Computed values

Calculations on Dy₂Zn(SO₄)₂(TeO₃)₂ (No. 2) with DFT-r2SCAN yield a per-axis rms displacement of Dy atoms from equilibrium at 0 K of 0.032 Å, a per-axis rms displacement of Zn atoms from equilibrium at 0 K of 0.043 Å, a per-axis rms displacement of Te atoms from equilibrium at 0 K of 0.034 Å, a per-axis rms displacement of S atoms from equilibrium at 0 K of 0.042 Å and a per-axis rms displacement of O atoms from equilibrium at 0 K of 0.061 Å. Calculations on LiNpTiS₄ (No. 74) with DFT-r2SCAN yield a plasma frequency ωp of 1.14 eV, a square root of the mean-square Fermi velocity of 2.08 ×10⁵ m/s, a resistivity–mean free path product (ρλ) of 82.0 ×10⁻¹⁶ Ω m², an ωp,min of 0.57 eV, a largest principal plasma frequency of 1.42 eV and a best-axis ρλ of 60.4 ×10⁻¹⁶ Ω m². Calculations on positive charge carriers (holes) in DyRh₃C (No. 221) with DFT-HSE06 yield a maximum S²σ/τ at 300 K of 2.6 ×10¹⁰ W/(m K² s), a maximum S²σ/τ at 600 K of 10 ×10¹⁰ W/(m K² s) and a maximum S²σ/τ at 900 K of 21 ×10¹⁰ W/(m K² s). Calculations on WIr₂Si₂ (No. 164) with PET-MAD-S 1.6 (machine-learned potential) (remark: doubtful: it relaxed to a cell whose proportions differ from the given one's by over 8%) yield an average volume per atom of 15 Å³ per atom. Calculations on SrMgAl₂Sn (No. 44) with DFT-r2SCAN yield an unscreened free-electron (Drude) plasma energy of 3.09 eV, a lowest principal unscreened plasma frequency of 2.66 eV, an energy of the lowest-lying plasmon of 12.28 eV, a solar absorptance αs (opaque) of 46 %, a luminous transmittance T_lum for a 10 nm thin film of 16 % and a spectral width of the hyperbolic regime of 0.00 eV. Calculations on a vacancy on the oxygen sublattice in Sc₄In₂O₉ (No. 165) (Wyckoff position 6f (0.31, 0, 0.25)) with r2SCAN with HSE06 band edges yield a (−/2−) defect level above the top of the valence band of 4.98 eV and a (−/2−) defect level below the bottom of the conduction band of 0.44 eV. With r2SCAN+rVV10, we obtain for NbS₂ (No. 63) a normalized volume derivative of the magnetic moment, (V/M)(dM/dV) of 0.79 and a B of 35.8 GPa. Experimentally, NbS2 (3-layer polytype, R3m) has a bulk modulus of 57 GPa (powder X-ray diffraction in a diamond anvil cell to 14 GPa). With r2SCAN with HSE06 band edges, we obtain for a lanthanum atom occupying a strontium lattice site in Sr₃GeO₅ (No. 130) (multiplicity 4, Wyckoff letter c, fractional position 0.25, 0.25, 0.01) a number of unpaired spins in charge state +1 of 0.00, a number of unpaired spins in charge state 0 of 1 and a number of unpaired spins in charge state -1 of 0.00. Calculations on a carbon atom occupying a nitrogen lattice site in β-NaFeO2-type CdGeN₂ (site 4a: 0.11 0.16 0.42) with r2SCAN with HSE06 band edges yield an acceptor ionization energy (0/−) of 1.48 eV and a (0/−) defect level below the bottom of the conduction band of 0.78 eV. With r2SCAN+rVV10, we obtain for C₅H₃ClCuN₂O₂ (No. 7) a valence-band effective DOS at 300 K of 1.3e+21 cm⁻³ and a splitting between the top valence band and the next same-spin band of 0.01 eV. With DFT-HSE06, we obtain for electrons as charge carriers in Ba₃Al₃P₅ (No. 167) a 900 K Seebeck coefficient when doped to 1e+18 carriers per cubic centimeter of -712 μV/K, a 900 K Seebeck coefficient when doped to 1e+19 carriers per cubic centimeter of -514 μV/K, a 900 K Seebeck coefficient when doped to 1e+20 carriers per cubic centimeter of -316 μV/K and a 900 K Seebeck coefficient when doped to 1e+21 carriers per cubic centimeter of -124 μV/K. With r2SCAN+rVV10, we obtain for Ba₂BiMnS₅ (No. 36) a C11 of 94.9 GPa, a C12 of 30.4 GPa, a C13 of 39.8 GPa, a C22 of 64.0 GPa, a C23 of 29.1 GPa and a C33 of 59.1 GPa. With DFT-r2SCAN, we obtain for HfPtCo₄ (No. 216) a net spin moment of 1.1 μ_B/atom. Calculations on BaPtO2 (Cmcm) with DFT-r2SCAN yield a magnitude of CQ(O) of 7.60 MHz and a highest NQR transition frequency for O of 2.27 MHz. With DFT-r2SCAN, we obtain for SmRh4B4 (P42/nmc) a mean Sm Bader volume of 15.5 Å³, a mean Rh Bader volume of 14.7 Å³ and a mean B Bader volume of 7.9 Å³. Calculations on Sc₅CoRu₄ (No. 123) with DFT-r2SCAN yield a Sc 3d orbital occupancy per atom of 1.8, an occupied Sc 3d band centre relative to EF of -1.75 eV, a Co 3d orbital occupancy per atom of 7.9, an occupied Co 3d band centre relative to EF of -1.46 eV, a Ru 4d orbital occupancy per atom of 7.6 and an occupied Ru 4d band centre relative to EF of -1.66 eV. Calculations on LaAu₃S₃ (No. 13) with r2SCAN+rVV10 yield a theoretical band gap of 1.9 eV. Calculations on Hf₃TaO (No. 221) with DFT-r2SCAN yield an incompressibility of 169 GPa. With DFT-r2SCAN, we obtain for La₂CuN₂F₂ (No. 139) a net spin moment of 0.0 μ_B/atom. Calculations on Y3SnN (Pm-3m) with DFT-r2SCAN yield a mean imaginary dielectric constant ε₂ due to interband transitions at wavelengths of 800 to 2500 nm of 15. Calculations on K₄Ce₃HfSe₈ (No. 166) with r2SCAN+rVV10 yield a mean K Bader volume of 21.5 Å³, a mean Ce Bader volume of 21.7 Å³, a mean Hf Bader volume of 14.7 Å³ and a mean Se Bader volume of 38.3 Å³. With DFT-HSE06, we obtain for MgAgScSe₃ (No. 8) (remark: doubtful) a CBM effective mass of 0.33 m₀. With r2SCAN+rVV10, we obtain for R-phase NiTi (No. 147) (+2.25% shear deformation between [0001] and [11̄00]) a density of electronic states g(E) within roughly 0.4 eV on either side of the Fermi level of 1.076 states/eV per atom. With TASK, we obtain for Ruddlesden-Popper Ba₂SnO₄ (+3% shear deformation between [110] and [001]) a theoretical minimum direct band gap of 4.672 eV. Calculations on Na₃Tl₃SnO₈ (No. 166) with DFT-r2SCAN yield a theoretical lowest direct bandgap of 1.31 eV and a theoretical band gap including spin-orbit coupling of 1.30 eV. With PET-OMat-S (machine-learned potential), we obtain for neutral antimony on the selenium site in Sb₂SeTe₂ (No. 62) (relative to the pure elements, supercell of 40 atoms) (remark: doubtful: it relaxed to a cell whose proportions differ from the given one's by over 8%) a formation enthalpy of 1.2 eV. Calculations on CuAlCl₄ (No. 82) with DFT-r2SCAN yield a frequency of the lowest Γ-point optical mode (negative values denote imaginary frequencies) of 59.70 cm-1, an orientation-averaged phonon thermal conductivity at 300 K of 0.598 W/(m·K), a lattice contribution to the thermal conductivity normal to the c axis at 300 K of 0.485 W/(m·K), a lattice contribution to the c-axis thermal conductivity at 300 K of 0.825 W/(m·K) and a lattice thermal conductivity (κxx + κyy + κzz)/3 at 300 K with one isotope per element of 0.597 W/(m·K). With DFT-r2SCAN, we obtain for GdCm(PO₄)₂ (No. 119) a theoretical band gap of 4.2 eV. Calculations on FePd₈Ga₂ (No. 12) with DFT-r2SCAN yield a plasma frequency ωp of 4.28 eV, a square root of the mean-square Fermi velocity of 4.70 ×10⁵ m/s, a resistivity–mean free path product (ρλ) of 15.1 ×10⁻¹⁶ Ω m², an ωp,min of 3.87 eV, a largest principal plasma frequency of 4.60 eV and a best-axis ρλ of 14.1 ×10⁻¹⁶ Ω m². Calculations on the hydrogen interstitial in SrBi₆O₄(PO₄)₄ (No. 2) (growth conditions giving the lowest defect formation energy) with r2SCAN with HSE06 band edges yield an energy of defect formation with the Fermi level at the gap centre of 0.76 eV. With r2SCAN with HSE06 band edges, we obtain for crystalline Hf on amorphous HfO2 with 4.5 O/nm² between them (remark: a learned potential made the glass; doubtful) a hole Schottky barrier of 4.363 eV. With r2SCAN+U, we obtain for NiGaO3 (P21/c) an average volume per atom of 9 Å³ per atom.